The measured electron affinity of Ta is 32 kJ/mol. W has an electron affinity of 79 kJ/mol. The measured electron affinity of Re is 5.8 kJ/mol. In the gas phase, Os has an electron affinity of 104 kJ/mol as a free atom.